| formula | space group | system | functional | remark | highest-frequency Γ mode without LO–TO splitting [cm^-1] | experiment |
|---|---|---|---|---|---|---|
| Ag5NS4Cl2 | Amm2 | - | DFT (PBEsol) | without LO-TO splitting | 514 | - |
| sylvite (potassium chloride) | - | - | PET-OMAD-S (machine-learned potential) | without LO-TO splitting | 135 | highest zone-centre phonon 145.4 cm⁻¹ |
| YTlS<sub>2</sub> | R-3m | - | DFT (PBEsol) | without LO-TO splitting | 266 | - |
| LiBeP | P4/nmm | - | hybrid DFT (HSE06) | without LO-TO splitting | 643 | - |
| rocksalt yttrium arsenide | Fm-3m | - | DFT (PBEsol) | without LO-TO splitting | 190 | - |
| zincblende aluminum arsenide | - | +3% uniaxial strain along [001] | DFT (PBE) | without LO-TO splitting | 344 | unstrained AlAs (zinc blende, F-43m): highest zone-centre phonon 363 cm⁻¹ (Raman) |
| TaSiC<sub>2</sub> | R3m | - | DFT (PBEsol) | without LO-TO splitting | 719 | - |
| rocksalt scandium monosulfide | Fm-3m | at 8 GPa | DFT (PBEsol) | without LO-TO splitting | 368 | - |
| ordered Hf<sub>0.5</sub>Zr<sub>0.5</sub>TiN | Amm2 | - | PET-OMAD-S (machine-learned potential) | without LO-TO splitting | 594 | - |
| IrRhAl<sub>2</sub> | P4/mmm | - | DFT (r2SCAN) | without LO-TO splitting | 343 | - |
| Rh<sub>3</sub>Ag | P4/mmm | - | DFT (PBEsol) | without LO-TO splitting | 252 | - |
| ordered Ta<sub>0.5</sub>Nb<sub>0.5</sub>Si | Fm-3m | - | PET-OMat-S (machine-learned potential) | without LO-TO splitting | 255 | - |
| TaMoN<sub>2</sub> | P-6m2 | - | PET-OMAD-S (machine-learned potential) | without LO-TO splitting | 580 | - |
| Ga<sub>3</sub>NP<sub>2</sub> | I-4m2 | -0.75% biaxial strain in the (001) plane | DFT (PBEsol) | without LO-TO splitting | 488 | - |
| hexagonal lanthana | P-3m1 | - | DFT (PBEsol) | without LO-TO splitting | 439 | highest zone-centre phonon 408 cm⁻¹ (single crystal, Raman spectroscopy) |
| zinc-blende ZnS | F-43m | - | PET-OMAD-S (machine-learned potential) | without LO-TO splitting | 278 | highest zone-centre phonon 277 cm⁻¹ (Raman scattering at room temperature) |
| hcp ruthenium metal | - | at 9 GPa | DFT (PBEsol) | without LO-TO splitting | 285 | - |
| antifluorite Mg2Sn | Fm-3m | -1.5% biaxial strain in the (001) plane | DFT (PBEsol) | without LO-TO splitting | 227 | unstrained Mg2Sn (antifluorite, Fm-3m): highest zone-centre phonon 221 cm⁻¹ (ceramic, 300 K, Raman spectroscopy) |
| AcTaSiO<sub>6</sub> | P312 | - | DFT (r2SCAN) | without LO-TO splitting | 794 | - |
| layered perovskite K<sub>2</sub>MgF<sub>4</sub> | - | - | DFT (PBEsol) | without LO-TO splitting | 488 | - |
| TaZrGe2 | P4/mmm | - | DFT (r2SCAN) | without LO-TO splitting | 286 | - |
| tetragonal barium peroxide | I4/mmm | at 5 GPa | DFT (PBEsol) | without LO-TO splitting | 936 | BaO2 (I4/mmm) at ambient pressure: highest zone-centre phonon 843 cm⁻¹ (powder, Raman) |
| Cs<sub>3</sub>ScV<sub>2</sub>O<sub>8</sub> | P-3m1 | - | DFT (r2SCAN) | without LO-TO splitting | 920 | - |
| Na<sub>2</sub>ZnSiS<sub>4</sub> | I-4 | - | DFT (r2SCAN) | without LO-TO splitting | 517 | - |
| rocksalt strontium selenide | - | +1.5% biaxial strain in the (001) plane | DFT (PBEsol) | without LO-TO splitting | 143 | unstrained SrSe (Fm-3m): zone-centre TO phonon 141 cm⁻¹ |
| magnesia | P4/nmm | - | PBE+D3(BJ) | without LO-TO splitting | 653 | MgO (rocksalt, Fm-3m): highest zone-centre phonon 401 cm⁻¹ (powder, IR absorption) |
| HgNb<sub>2</sub>O<sub>6</sub> | C2/m | - | r2SCAN+D4 | without LO-TO splitting | 870 | - |
| Ag<sub>5</sub>PS<sub>4</sub>I<sub>2</sub> | Amm2 | -1% biaxial strain in the (001) plane | DFT (PBEsol) | without LO-TO splitting | 503 | - |
| Li3Au | Fm-3m | - | PET-OMAD-S (machine-learned potential) | without LO-TO splitting | 375 | - |
| AuZn<sub>2</sub> | Fm-3m | - | DFT (PBEsol) | without LO-TO splitting | 161 | - |
| alpha-titanium | - | at 15 GPa | DFT (LDA) | without LO-TO splitting | 276 | - |
| GaAl2P2As | I-4m2 | - | PET-OMAD-S (machine-learned potential) | without LO-TO splitting | 430 | - |